Calculated properties

Compound; Symmetry; Theory; Magnetic polarization J (spin only) [T]; experimental value
FeRh3Ga2; P4/mmm; r2SCAN+SOC; 0.62; -
MoInNa2F8; Cmmm; r2SCAN+SOC; 0.21; -
NiLiK3O4; C2/c; r2SCAN+SOC; 0.17; -
Pt14MnCr; P4/mmm; r2SCAN+SOC; 0.11; -
SnCoMg4; Immm; r2SCAN+SOC; 0.10; -
Ni5Fe2V; Fmm2; r2SCAN+SOC; 0.88; -
HfTiMnIn; P4mm; r2SCAN+SOC; 0.13; -
GaWMn2; Fm-3m; r2SCAN+SOC; 1.09; -
NiRhPd2; Cm; r2SCAN+SOC; 0.56; -
IrCo2; C2/m; r2SCAN+SOC; 1.43; -
Pd2Ni7Y3; R-3m; r2SCAN+SOC; 0.10; -
AlFe4Ta; F-43m; r2SCAN+SOC; 1.15; -
Co2Pt7; Fmmm; r2SCAN+SOC; 0.59; -
AgMnY2; P4/mmm; r2SCAN+SOC; 0.48; -
Cr2ZrCP; Cmcm; r2SCAN+SOC; 0.13; -
Pd5Ni4; Immm; r2SCAN+SOC; 0.53; -
Ni5Co2; C2/c; r2SCAN+SOC; 1.16; -
IrFe2Ba3O9; P6_3mc; r2SCAN+SOC; 0.17; -
CrCa2F8; P-1; r2SCAN+SOC; 0.16; -
Ni5Ge; C2/m; r2SCAN+SOC; 0.33; -
ScMnLi2S4; P2/m; r2SCAN+SOC; 0.34; -
C14H26MnO20S2; P-1; r2SCAN+SOC; 0.10; -
FeNi2Pd8; C2/m; r2SCAN+SOC; 0.59; -
Pt6Fe5Ta; Cmmm; r2SCAN+SOC; 1.11; -
FeNiRh4Ga2; P4/mmm; r2SCAN+SOC; 0.71; -
AuBe5-type ZrNi5; F-43m; r2SCAN+SOC; 0.24; -
FeCrGe2; P2_1; r2SCAN+SOC; 0.87; -
PtPd3Ni2; C2/m; r2SCAN+SOC; 0.43; -
MnCo3; P4/mmm; r2SCAN+SOC; 2.31; Co0.75Mn0.25 (alloy, Fm-3m): saturation moment per atom 0.5 μB (magnetisation)
Ni6Rh2Zn; C2/m; r2SCAN+SOC; 0.64; -
K3Na3VI8; R-3m; r2SCAN+SOC; 0.06; -